Calculated properties

Crystal  Space group  Case  experimental value  Theory  Remark  Result
PbGa₂UCl₈  P2/m  -  -  r²SCAN+rVV10  -  mean electron mass 21.00 electron masses
CaScAgIn  F4̄3m  -  -  DFT-r2SCAN  -  nearest neighbours (Ca–Ag) 3.13 Å; nearest neighbours (Ca–In) 3.13 Å; nearest neighbours (Sc–Ag) 3.13 Å
ordered BeGe₀.₅Si₀.₅As₂  I4̄  germanium-site antimony (Sb_Ge), at the allowed chemical potentials that minimize its formation energy  -  r²SCAN with HSE06 band edges  -  formation energy with Fermi level in mid gap 0.87 eV
Ba₃Zn₂As₄  C2/m  hole carriers  -  r²SCAN+SOC  The undoped crystal's own electrons and holes change the coefficient by 10 μV/K or more up to 10²⁰ per cm³ at 300 K, up to 10²⁰ at 600 K and up to 10²⁰ at 900 K, and the second set's often at heavier doping and lower temperature too. Those values, of which some even have their sign reversed, hang on the overlap, and on giving electrons and holes the same relaxation time. r2SCAN can close a real gap. HSE06 gives these bands no gap  Seebeck coefficient at 900 K (doping 1e+18 per cm³) -16 μV/K; Seebeck coefficient at 900 K (doping 1e+19 per cm³) -15 μV/K; Seebeck coefficient at 900 K (doping 1e+20 per cm³) -1 μV/K; Seebeck coefficient at 900 K (doping 1e+21 per cm³) 33 μV/K
CaIn₂As₂O₇  R32  -  -  DFT-r2SCAN  -  energy of formation -1.75 eV per atom
NpAsP  P4/nmm  -  -  DFT-r2SCAN  -  states at the Fermi level per eV per atom of its element (Np 6d) 0.12; states at the Fermi level per eV per atom of its element (Np 5f) 0.77; states at the Fermi level per eV per atom of its element (As 4s) 0.034; states at the Fermi level per eV per atom of its element (As 4p) 0.30; states at the Fermi level per eV per atom of its element (P 3p) 0.21
W₂MoVTe₈  P3m1  +0.75% biaxial strain parallel to (0001)  -  MS0  -  net moment 0.08 μB per atom
rock salt lithium hydride  -  lithium-site chromium (Cr_Li), at the allowed chemical potentials that minimize its formation energy  -  r²SCAN with HSE06 band edges  -  formation energy with Fermi level at valence band top (charge -1) 6.18 eV
MoSbS₄  P1  -  -  r²SCAN+rVV10  -  volume 23.0 Å³ per atom
ordered Hf₀.₇₅Zr₀.₂₅V₂  P3m1  -  -  DFT-r2SCAN  -  states at Fermi level with spin-orbit coupling 1.30 per eV per atom; cohesive energy with spin-orbit coupling 5.03 eV/atom
TiVWCr  F-43m  -  -  DFT-r2SCAN  -  net moment 0.00 μB per atom
lithium hydrogen sulfate (010) surface  P2₁/c  LiO termination above O, from the bulk band edges  -  DFT-HSE06  -  surface electron affinity 0.52 eV
hexagonal Mn₃Ge  P6₃/mmc  -  Mn3Ge (D0_22, I4/mmm): saturation moment per atom 0.23 μB (298 K, composition Mn3.4Ge)  DFT-r2SCAN  -  net moment 2.60 μB per atom
Rh₅Ir₂Pt₅  C2/m  -  -  DFT-r2SCAN  -  interband ε2 (0.5 eV) 177; interband ε2 (0.75 eV) 93; interband ε2 (1 eV) 62; interband ε2 (1.25 eV) 47; interband ε2 (1.5 eV) 39; interband ε2 (2 eV) 28
Sr2NiB10  Pbam  -  -  DFT-r2SCAN  -  states at the Fermi level 0.063 per eV per atom
SeO2  Pmc21  -  SeO2 (P42/mbc): volume 14.75 Å³/atom (286 K, diffraction)  DFT-r2SCAN  -  volume 14.8 Å³ per atom
monocalcium phosphate  P1̄  -  -  DFT-r2SCAN  -  bulk modulus 25 GPa
Ba₂FeOsO₆  R3̄m  -  -  r²SCAN+U  -  energy above hull 7 meV/atom; density 7.49 g/cm³; formation energy with spin-orbit coupling -2.272 eV/atom
Ti2FeN  R-3m  -  -  DFT-r2SCAN  -  net moment 0.00 μB per atom
C₁₁H₁₀N₄O₃S₂  P1̄  -  -  r²SCAN+rVV10  -  mean Bader basin volume (C) 8.8 Å³; mean Bader basin volume (H) 6.5 Å³; mean Bader basin volume (O) 16.9 Å³; mean Bader basin volume (N) 15.8 Å³; mean Bader basin volume (S) 15.3 Å³
ThTlCuSe3  Cmcm  -  -  DFT-r2SCAN  -  onset of strong absorption (10 per μm) 2.719 eV; reflectance at 589 nm 28.03 %; refractive index at 589 nm 3.250; extinction coefficient at 589 nm 0.014; refractive index at 193 nm 1.692; extinction coefficient at 193 nm 2.011
ScRh₂Ge (101) surface  I4/mmm  Sc termination above Rh  -  DFT-r2SCAN  -  work function 2.73 eV
KGa(SeO₄)₂  C2/m  -  -  DFT-r2SCAN  -  electrons per atom (filled shells, K 3p) 6.0; band centre from the valence band top (filled shells, K 3p) -10.46 eV; electrons per atom (filled shells, Ga 4s) 0.5; band centre from the valence band top (filled shells, Ga 4s) -7.24 eV; electrons per atom (filled shells, Ga 4p) 0.8; band centre from the valence band top (filled shells, Ga 4p) -5.31 eV
AgCuCdSiSe₄  I4̄  cadmium-site indium (In_Cd), at the allowed chemical potentials that minimize its formation energy  -  r²SCAN with HSE06 band edges  -  formation energy with Fermi level at valence band top (charge +1) -0.27 eV; formation energy with Fermi level at valence band top (charge 0) 1.00 eV; formation energy with Fermi level at valence band top (charge -1) 2.42 eV